Simulation summary

Within PET-OMAD-S (machine-learned potential), zincblende InAs in F-43m is found to have an average linear thermal expansion coefficient at room temperature of 6.099 10⁻⁶/K, a Grüneisen constant γ at room temperature of 0.704, a constant-pressure heat capacity at room temperature of 47.78 J/(mol K) and an absolute entropy at 298.15 K of 78.40 J/(mol K). As measured, it has a linear thermal expansion coefficient of 5.3 10⁻⁶/K (zincblende), a Grüneisen parameter of 0.57 (high-temperature value, thermal expansion), a heat capacity of 47.78 J/(mol K) (cubic) and a standard entropy of 75.7 J/(mol K) (single crystal, 298 K).

Within DFT (PBEsol), gray tin (Sn) is found to have an average linear thermal expansion coefficient at room temperature of 5.618 10⁻⁶/K, a Grüneisen constant γ at room temperature of 0.606, a constant-pressure heat capacity at room temperature of 24.27 J/(mol K) and an absolute entropy at 298.15 K of 44.04 J/(mol K). In the lab, Sn (Fd-3m) shows a linear thermal expansion coefficient of 5.4 10⁻⁶/K (α, diamond), a heat capacity of 25.8 J/(mol K) (298.15 K, evaluated compilation) and a standard entropy of 44.14 J/(mol K) (grey, 298 K). In the lab, Sn (I41/amd) shows a Grüneisen parameter of 2.01 (298 K).

ordered CdSe0.25S0.75 in P-43m was studied in PET-OMAD-S (machine-learned potential), where its average linear thermal expansion coefficient at room temperature equals 3.851 10⁻⁶/K, its Grüneisen constant γ at room temperature equals 0.441, its constant-pressure heat capacity at room temperature equals 46.92 J/(mol K) and its absolute entropy at 298.15 K equals 76.56 J/(mol K).

Na4MgZn3As4 in I-42m was studied in DFT (PBEsol), where its average linear thermal expansion coefficient at room temperature equals 22.16 10⁻⁶/K, its Grüneisen constant γ at room temperature equals 1.395, its constant-pressure heat capacity at room temperature equals 293.6 J/(mol K) and its absolute entropy at 298.15 K equals 435.2 J/(mol K).

zinc-blende GaAs in F-43m was studied in DFT (PBEsol), where its average linear thermal expansion coefficient at room temperature equals 6.065 10⁻⁶/K, its Grüneisen constant γ at room temperature equals 0.744, its constant-pressure heat capacity at room temperature equals 46.68 J/(mol K) and its absolute entropy at 298.15 K equals 66.20 J/(mol K). When GaAs (F-43m) is measured, the linear thermal expansion coefficient is 6 10⁻⁶/K (approximate), the Grüneisen parameter is 0.75 (high-temperature value, thermal expansion), the heat capacity is 50.6 J/(mol K) (zincblende, 300 K) and the standard entropy is 64.2 J/(mol K) (298 K).

B2 CoAl in Pm-3m was studied in DFT (PBEsol), where its average linear thermal expansion coefficient at room temperature equals 9.136 10⁻⁶/K, its Grüneisen constant γ at room temperature equals 1.666, its constant-pressure heat capacity at room temperature equals 43.90 J/(mol K) and its absolute entropy at 298.15 K equals 42.22 J/(mol K). Experiment gives it a standard entropy of 54.4 J/(mol K) (cubic, 298 K).

Within DFT (PBEsol), rocksalt NbC in Fm-3m is found to have an average linear thermal expansion coefficient at room temperature of 5.356 10⁻⁶/K, a Grüneisen constant γ at room temperature of 1.848, a constant-pressure heat capacity at room temperature of 37.42 J/(mol K) and an absolute entropy at 298.15 K of 34.14 J/(mol K). Experimentally, it has a linear thermal expansion coefficient of 6.84 10⁻⁶/K (face-centred cubic), a heat capacity of 36.8 J/(mol K) (298 K) and a standard entropy of 8.9 cal/(mol K) (298 K).

Mg2AgAu in P4/mmm was studied in PET-OMAD-S (machine-learned potential), where its average linear thermal expansion coefficient at room temperature equals 21.43 10⁻⁶/K, its Grüneisen constant γ at room temperature equals 2.189, its constant-pressure heat capacity at room temperature equals 98.44 J/(mol K) and its absolute entropy at 298.15 K equals 154.56 J/(mol K).